Computed values

* spinel MgSc2Te4: r2SCAN+rVV10 and r2SCAN strongest infrared line 174 cm-1, strongest infrared line's intensity 2004 km/mol, total infrared intensity 3186 km/mol, highest polar longitudinal frequency 276 cm-1
* Au3 Fr1 P2 Rb2 (space group R-3m): DFT-r2SCAN r2SCAN gap without the coupling 1.48 eV
* As1 Na3 Sb2 Sr3 (space group P-62m), at 4.5 GPa: DFT-PBEsol (remark: doubtful) mean electronic relative permittivity 9.347, long-wavelength refractive index (mean over directions) 3.057
* In4 Sc1 Sr3 (space group P4/mmm): DFT-r2SCAN shear modulus 21.6 GPa, Young's modulus 54.3 GPa, Poisson ratio 0.26, density 5.28 g/cm³, hydrostatic bulk modulus 37.8 GPa, universal anisotropy index 2.3
* C12H20 (space group P-1): r2SCAN+rVV10 mean Bader charge (C) 0.01 e, mean Bader charge (H) -0.01 e
* BaCrF5 (space group P212121): r2SCAN+U Neel temperature 1.5 K, mean field temperature 4.0 K, Curie Weiss temperature -4.0 K, magnon bandwidth 0.73 meV, fastest magnon speed 0.25 km/s, slowest magnon speed 0.05 km/s [observed: Néel temperature = 3.4 K (orthorhombic)]
* Ca1 La2 N6 Ta2 (space group I4/mmm), electron transport: HSE06 with spin–orbit coupling highest power factor over relaxation time (with a coefficient of at least 100 microvolt per K, 300 K) 6.3 ×10¹⁰ W/(m K² s)
* orthorhombic Na2S5 (011) covered by orthorhombic GdAlO3 (100): r2SCAN+rVV10 work of separation 0.41 J/m², shortest distance across 2.34 Å, interface dipole 0.97 eV
* Ruddlesden-Popper Sr3Mo2O7 (space group I4/mmm): DFT-PBEsol bulk modulus 163 GPa
* Ca2 Sb1 Se7 Y6 (space group P63/mmc): DFT-r2SCAN shear modulus 42 GPa, Young's modulus 105 GPa
* YSc3S6 (space group P21/m), electrons: HSE06 with spin–orbit coupling highest power factor over relaxation time (300 K) 4.3 ×10¹⁰ W/(m K² s), highest power factor over relaxation time (600 K) 10 ×10¹⁰ W/(m K² s), highest power factor over relaxation time (900 K) 15 ×10¹⁰ W/(m K² s)
* Hf1 Mo1 S2 Te2 (space group P-6m2): DFT (LDA) (remark: doubtful: it includes the strain energy of another functional's geometry) formation energy -0.90 eV/atom
* K1 O6 Te1 V1 (space group Cc): r2SCAN+U formation energy -1.85 eV/atom
* brannerite-type MgV2O6 (space group C2/m), F on O's site, site 4i at 0.35 0 0.89: r2SCAN with HSE06 band edges unpaired electrons (charge +1) 0.00, unpaired electrons (charge 0) 1
* Fe1 Pd2 Rh1 (space group I-4m2), at 4 GPa: DFT-r2SCAN lowest optical phonon at the zone centre (negative if imaginary) 137.8 cm⁻¹
* SiO2 (101) [P41212] covered by orthorhombic SrCaGe (001): r2SCAN+rVV10 shortest distance across 2.27 Å, interface dipole -3.37 eV
* Ga1 Ir1 Ta1 (space group P-62m): PBEsol with spin–orbit coupling highest phonon energy 30 meV
* Pd (space group Fm-3m): PET-OMAD-S (machine-learned potential) longitudinal speed of sound in a polycrystal 4.526 km/s, transverse speed of sound in a polycrystal 1.631 km/s, elastic Debye temperature 226.0 K [observed: longitudinal speed of sound = 4540 m/s (fcc, 293 K), transverse speed of sound = 1900 m/s (fcc), Debye temperature = 275 K (from elastic constants, elastic constants extrapolated to 0 K)]
* Na3 S1 Se3 Ta1 (space group R3m): DFT-r2SCAN lowest optical phonon at the zone centre (negative if imaginary) 34.35 cm⁻¹, mean electronic relative permittivity 2.388, long-wavelength refractive index (mean over directions) 1.545, birefringence (extraordinary less ordinary index) -0.021
* Pb0.244Mg0.756Se (space group Fm-3m), random alloy: r2SCAN+rVV10 formation energy -1.22 eV/atom
* Cs1 Cu5 Se3 (space group Pmma): DFT-r2SCAN elastic constant (C11) 53.2 GPa, elastic constant (C12) 26.5 GPa, elastic constant (C13) 19.9 GPa, elastic constant (C22) 86.6 GPa, elastic constant (C23) 15.7 GPa, elastic constant (C33) 51.8 GPa
* B1 C1 Th1 (space group P4122): DFT-r2SCAN calculated band gap with spin-orbit coupling 0.00 eV
* Ir1 Nb1 Si1 (space group F-43m): WC electron effective mass 0.20 m_e
* InAlSe2 (space group Cm): DFT-HSE06 calculated least direct gap 1.30 eV, calculated band gap with spin-orbit coupling 1.07 eV
* Sc2CoGa (space group P4/mmm): DFT-r2SCAN formation energy -0.53 eV/atom
* Ag3 Pt1 (space group Pm-3m): EAM (force field) volume 15.9 Å³/atom
* orthorhombic Bi2SiO5 (100)/cubic AlAs (110) heterojunction: r2SCAN+rVV10 with HSE06 band edges valence offset (film less substrate) -2.31 eV
* tellurite (TeO2): r2SCAN and r2SCAN+rVV10 static dielectric constant 17.1 [observed: TeO2 (P41212): static permittivity = 23.44 (single crystal)]
* chalcopyrite ZnSiN2: PBEsol+U static dielectric constant 9.3
* Br8 Ce1 Hg2 K1 (space group P-1): r2SCAN+rVV10 other spins edge below the valence band top 1.73 eV, other spins edge above the conduction band bottom 0.01 eV
* Ir2 U1 (space group Fd-3m): DFT-r2SCAN plasma frequency 3.47 eV, rms Fermi velocity 2.47 ×10⁵ m/s, resistivity times mean free path 11.0 ×10⁻¹⁶ Ω m², spin polarisation of current -10 %
* Cu5 Ga2 Zn1 (space group P4/mmm): DFT-r2SCAN absorption of a small sphere in water (400 to 700 nm) 20 μm²/μm³, absorption of a small sphere in water (700 to 1350 nm) 1.4 μm²/μm³